{"formula": "hexagonal Sr3SbBO3", "sg": "P63/mmc, No. 194", "case": "antimony-on-oxygen antisite defect", "xc": "hybrid DFT (HSE06)", "ε(0/-) − Ev [eV]": 1.89, "Ec − ε(0/-) [eV]": 1.03}
{"formula": "tetragonal KAg2SbS4", "sg": "I-42m, No. 121", "xc": "HSEsol", "cell volume per atom [Å3/atom]": 25, "lab value": "volume 25.01 Å³/atom (diffraction)"}
{"formula": "trigonal actinium scandium neptunium oxide (AcScNpO6)", "sg": "P-31c, No. 163", "xc": "DFT (r2SCAN)", "E_hull [meV/atom]": 0.0, "atomization energy per atom [eV per atom]": 6.74, "crystallographic density Dx [g/cm³]": 7.11, "ΔHf (incl. SOC) [eV per atom]": -3.555}
{"formula": "Fe2TiSi", "sg": "Fm-3m", "xc": "r²SCAN, quasi-harmonic to first order", "r2SCAN-calculated average linear thermal expansivity at T = 300 K [×10⁻⁶ K⁻¹]": 6.52, "linear thermal expansivity α averaged from 300 K to 1000 K using the r2SCAN meta-GGA [×10⁻⁶ K⁻¹]": 7.4, "mode-averaged Grüneisen parameter at 300 K calculated with the r²SCAN functional": 1.56, "thermal pressure coefficient αK_T at 300 K calculated with r²SCAN [MPa/K]": 4.83}
{"formula": "monoclinic C4H10N4Si", "sg": "P21, No. 4", "xc": "r²SCAN+rVV10", "average Bader volume of Si [Å3]": 4.4, "average Bader volume of C [Å3]": 13.3, "average Bader volume of N [Å3]": 14.1, "average Bader volume of H [Å3]": 7.0}
{"formula": "tetragonal Au-Ag compound AuAg5 (110) surface", "sg": "P4/mmm, No. 123", "case": "d_slab = 6.1 Å", "xc": "DFT (PBEsol)", "work function φ [eV]": 4.6}
{"formula": "IrF3", "sg": "R-3c", "case": "interstitial Li", "xc": "r²SCAN with HSE06 band edges", "remark": "further charges may be stable", "emission FWHM at 300 K for hole capture in charge state 0 [eV]": 0.42}
{"formula": "orthorhombic iron nickel silicide (Fe11Ni9Si12)", "sg": "Amm2, No. 38", "case": "double counting: fixed, bands: r2scan, kelvin: 600", "xc": "r²SCAN+DMFT at 600 K with a fixed double counting, paramagnetic", "PM-state E_gap (DMFT) [eV]": 0.0, "largest long-lived local moment along one axis in paramagnetic DMFT [Bohr magnetons]": 0.67, "highest DMFT-calculated instantaneous local moment along the quantization axis [Bohr magnetons]": 1.82}